Simulation summary

Compound  Space group  Case  Theory  Volume [Å³/atom]  measured
BaLaSbSe  F-43m  -  DFT (r2SCAN)  36  -
WTiC  I-4m2  -  DFT (r2SCAN)  13  -
Rb3SbBrCl5  P1  no spin  r2SCAN+rVV10  35  -
ordered Hf0.5Zr0.5N  P63/mmc  nonmagnetic calculation  DFT (r2SCAN)  12  -
AlB2N2P  I-4m2  -  AM05  9  -
dirhenium decachloride  C2/c  -  r2SCAN+rVV10  24  -
GdPtSn  F-43m  -  DFT (r2SCAN)  25  -
beta′-AuZn  -  -  DFT (r2SCAN)  16  volume = 15.58 Å³/atom (diffraction)
fluorite-type LaH2  Fm-3m  +1% biaxial strain in the (001) plane  DFT (r2SCAN)  15  unstrained LaH2 (Fm-3m): volume = 15.00 Å³/atom (diffraction)
GaAl2N3  Cmc21  -  hybrid DFT (HSE06)  11  -
BaAlGeH  P3m1  [0001] axis strained uniaxially by -0.8%  DFT-PBEsol  21  unstrained BaAlGeH (P3m1): volume = 21.32 Å³/atom (300 K, diffraction)
EuPtCd  Pnma  -  DFT (r2SCAN)  23  -
LiMg2Ni3  R-3m  -  DFT-PBE  14  -
cubic zinc monoselenide  -  under an applied pressure of 4 GPa  DFT (LDA)  20  ZnSe (F-43m) at ambient pressure: volume = 22.76 Å³/atom (diffraction)
ZnAsO2F  P1  -  HSE06+D3  14  -
LiNi2FeO4  P2/c  -  r2SCAN+U  9  -